Simulation summary

β-CuGaO₂ by GW (G0W0@r2SCAN) -> calculated E_g^dir 1.29 eV, quasiparticle weight at the valence band maximum 0.58, QP weight at the CBM 0.66, calculated band gap including spin-orbit coupling 1.16 eV, calculated direct band gap with SOC 1.23 eV [lab value: band gap = 1.47 eV (powder, diffuse reflectance absorption edge)]
monoclinic C₁₆H₁₀F₂N₂ [No. 14] by HSE06 -> calculated E_g^dir 3.66 eV, calculated band gap including spin-orbit coupling 3.26 eV
Tm3Al5O12 [Ia-3d] by r2SCAN (remark: 4f levels left out) -> calculated E_g^dir 5.45 eV
α-Ni₂SiO₄ by r2SCAN -> calculated E_g^dir 2.71 eV
monoclinic AgMg(SO₄)₂ [No. 12] by HSE06 -> calculated E_g^dir 1.74 eV
tetragonal MnPo [No. 129] by r2SCANh -> calculated E_g^dir 2.40 eV, ρ 6.54 g/cc, decomposition energy ΔE_d (compound minus competing phases) -202 meV atom⁻¹
monoclinic InTiI₄ [No. 12] by HSE06 -> calculated E_g^dir 1.41 eV, calculated band gap including spin-orbit coupling 1.03 eV
orthorhombic ZrMo₂O₈ [No. 31] by r2SCAN -> calculated E_g^dir 3.77 eV
monoclinic KPdF₅ [No. 15] by HSE06 -> calculated E_g^dir 2.79 eV, calculated band gap including spin-orbit coupling 2.73 eV
tetragonal Ga₂SiS [No. 122] by HSE06 -> calculated E_g^dir 2.26 eV
monoclinic K₄PtO₄ [No. 12] by HSE06 -> calculated E_g^dir 1.52 eV
monoclinic Ni₅Mn₄Al₆Ge₃O₂₄ [No. 12] by r2SCAN -> calculated E_g^dir 2.37 eV